[r²SCAN] Na4Li8Sn3Sb (space group Pm-3m): ΔH_f = -0.42 eV atom⁻¹
[r2SCAN+rVV10 shifted to the HSE06 gap] HfSe2Cl12 (space group Fdd2): n(0) = 2.08, optical dielectric constant = 4.31, refractive index at a wavelength of 589 nm = 2.17, long-wavelength refractive-index anisotropy = 0.037, Δn(589 nm) = 0.039, Abbe value = 15
[r2SCAN+rVV10] ordered Ge0.75Si0.25 (space group P3m1), (11-20) slab: surface energy = 1.26 J/m²
[r²SCAN] Ni2Sc5Ge (space group I4/mcm): magnetic moment per atom = 0.00 Bohr magnetons per atom
[r²SCAN] Ir3ScB3 (space group P63/m): worst-axis resistivity scaling figure of merit ρ_0 × λ = 53.6 ×10⁻¹⁶ Ω m²
[LDA] URh2Ge2 (space group I4/mmm), +2.4% uniaxial strain along [100]: near-Fermi-level density of states (DOS, window half-width ≈ 0.4 eV) = 1.670 states/eV per atom, largest on-site spin moment = 1.796 Bohr magnetons, elastic strain energy = 4.263 meV per atom, axial stress under uniaxial loading (tensile positive) = 3.203 GPa
[HSE06] ZrLu2O5 (space group Cmcm), Cl on the O site, 8f site at (0, 0.05, 0.62): (+1/0) thermodynamic transition level above the valence band edge = 4.70 eV, donor ionization energy (+1/0) = 1.10 eV, acceptor ionization energy (0/−1) = 5.25 eV, (0/−1) thermodynamic transition level below the conduction band edge = 0.55 eV
[r2SCAN+rVV10] ordered W0.5Mo0.5Se2 (space group P-6m2), absolute temperature 600 K: cubic anharmonic force as a percentage of the harmonic force at classical thermal displacements = 17, percent 4-phonon contribution to τ⁻¹ of heat-carrying phonons = 6, percentage of κ_lat carried by phonon coherences = 0.00
[r2SCAN+rVV10] KSrCa3Co8GaGe7 (space group I4mm): interlayer sliding barrier = 3.07 meV/Å², interlayer sliding barrier (at the harder gap if there are two) = 3.07 meV/Å²
[r2SCAN+U shifted to the HSE06 gap] PbMn(SeO4)2 (space group R32): E_onset (direct absorption, α = 1/μm) = 4.89 eV, computed energy difference ΔE (absorption onset minus band gap) = 0.70 eV, E_onset (direct absorption, α = 10/μm) = 5.67 eV, direct absorption coefficient at 589 nm = 0.00 per μm, ideal solar cell efficiency η (thickness L = 0.5 μm, direct absorption) = 0.0 %
[r²SCAN] ZnTeO3 (space group Pbca): root-mean-square displacement of Zn along one axis at 0 K = 0.045 Å, root-mean-square displacement of Te along one axis at 0 K = 0.035 Å, root-mean-square displacement of O along one axis at 0 K = 0.062 Å
[PBEsol + spin-orbit coupling] delafossite PtCoO2: electron-phonon coupling strength = 0.06, share of the total EPC constant due to the three lowest-frequency phonon branches = 95 %, superconducting critical temperature T_c = 0.00 K, anisotropic T_c = 0.00 K, γ (with electron-phonon mass enhancement) = 0.96 mJ/(K² mol of formula units), density of states at the Fermi level for both spins = 0.10 per eV per atom
[r2SCAN+rVV10 with HSE06 band edges] MoSi2 (001) [I4/mmm]/MoS2 (0001) [R3m] interface (remark: this method failed a lab check: a barrier's change between two metals on one substrate): n-type barrier height = 0.60 eV, p-type barrier height = 0.81 eV
[BLYP] Mg2Cd4Se2S3Te (space group Cm): computed lowest direct bandgap = 0.990 eV
[HSE06 + spin-orbit coupling] Sc2O2Te (space group I4/mmm): undoped electrical conductivity over relaxation time along the a axis at 300 K = 0.00044 ×10¹⁸ per Ω m s, undoped electrical conductivity over relaxation time along the a axis at 600 K = 0.19 ×10¹⁸ per Ω m s, undoped electrical conductivity over relaxation time along the a axis at 900 K = 1.7 ×10¹⁸ per Ω m s, σ_cc/τ at zero doping and T = 300 K = 8.5e-06 ×10¹⁸ per Ω m s, σ_cc/τ at zero doping and T = 600 K = 0.0033 ×10¹⁸ per Ω m s, σ_cc/τ at zero doping and T = 900 K = 0.027 ×10¹⁸ per Ω m s
[HSE06] CuLaBaTe2S (space group Cmcm): optical dielectric constant = 7.18, optical refractive index = 2.68, double refraction = 0.067, sub-bandgap reflectance = 0.208, α_el = 28.4 Å³ per formula unit
[r²SCAN] Ir4RhCo3 (space group Pmma): shortest Co–Ir distance = 2.58 Å, shortest Rh–Ir distance = 2.64 Å
[r²SCAN] Rh3Sr4O10 (space group I4/mmm): average Bader charge of Sr = 1.62 e, average Bader charge of Rh = 1.65 e, average Bader charge of O = -1.14 e
[r2SCAN+rVV10] Bi2CoHo6 (space group P-62m): shear elastic modulus = 30.3 GPa, E = 78.5 GPa, Poisson's ratio ν = 0.29, mass per unit volume = 10.1 g/cm^3, hydrostatic bulk modulus = 63.5 GPa, elastic anisotropy index Aᵁ = 0.91
[r2SCAN+rVV10] Y4Sb2AsTe (space group P2/m): shear elastic modulus = 45.3 GPa, E = 112 GPa, Poisson's ratio ν = 0.24, mass per unit volume = 5.93 g/cm^3, hydrostatic bulk modulus = 70.8 GPa, elastic anisotropy index Aᵁ = 1.0
[HSE06] CaF2 (space group P-62m): computed direct gap E_g^dir = 9.37 eV, computed E_g^SOC = 9.35 eV; vs experiment: CaF2 (Fm-3m): smallest direct gap = 12.1 eV (far-UV reflectance); CaF2 (fluorite, Fm-3m): band gap = 12.0 eV
[r²SCAN] AlGaMgS4 (space group Imma): electron effective mass m* = 0.20 mₑ
[r2SCAN + spin-orbit coupling] Pt2RuCr (space group P4/mmm): chromium orbital moment m_orb for S ∥ c = 0.043 Bohr magnetons, orbital magnetic moment of chromium with spins along the a axis = 0.058 Bohr magnetons
[PBEsol] Zr3Fe2Co (space group P4/mmm): ΔH_f = -0.27 eV atom⁻¹
[r2SCAN+rVV10 with HSE06 band edges] PdCoO2 (01-15) [R-3m]/GeS (100) [Pnma] interface (remark: this method failed a lab check: a barrier's change between two metals on one substrate): n-type barrier height = 0.52 eV, p-type barrier height = 1.17 eV
[r2SCAN+rVV10] amorphous (HfO2)0.699(Al2O3)0.227(ZrO2)0.074 (remark: a learned potential made the glass): mass density ρ_m = 7.330 g/cm^3, E = 149.628 GPa, cation coordination number (mean) = 5.772, average nearest-neighbor bond length = 2.019 Å, energy of formation = -3.542 eV atom⁻¹
[r²SCAN] ZrSc2N2 (space group R-3m): scandium 3d occupation number per atom = 1.7, band center ε_3d − E_F of occupied Sc states = -2.57 eV, zirconium 4d occupation number per atom = 2.5, band center ε_4d − E_F of occupied Zr states = -3.91 eV, nitrogen 2p occupation number per atom = 4.2, band center ε_2p − E_F of occupied N states = -4.92 eV
[B1WC] ReTe2Cl12 (space group P-1), uniaxial strain ∥ [001]: -2.4%: largest on-site spin moment = 2.403 Bohr magnetons
[r²SCAN] TlCuHfSe3 (space group Cmcm): magnetic moment per atom = 0.00 Bohr magnetons per atom
[HSE06] Co(ClO4)2 (space group R-3): computed direct gap E_g^dir = 4.99 eV
[r²SCAN] Li6AsS5I (space group Cc): energy above the convex hull = 0.0 meV per atom, cohesive energy = 3.33 eV atom⁻¹, mass per unit volume = 2.50 g/cm^3, formation energy with SOC = -1.148 eV atom⁻¹
[r²SCAN] Ru2ZrSn (space group P4/mmm): EFG tensor eigenvalue V_zz for Ru = -3.35 ×10²¹ V/m², η of the EFG at Ru = 0.67, magnitude of C_Q(Ru) = 37.3 MHz, max. NQR freq. (Ru) = 10.4 MHz, EFG tensor eigenvalue V_zz for Zr = -2.14 ×10²¹ V/m², η of the EFG at Zr = 0.00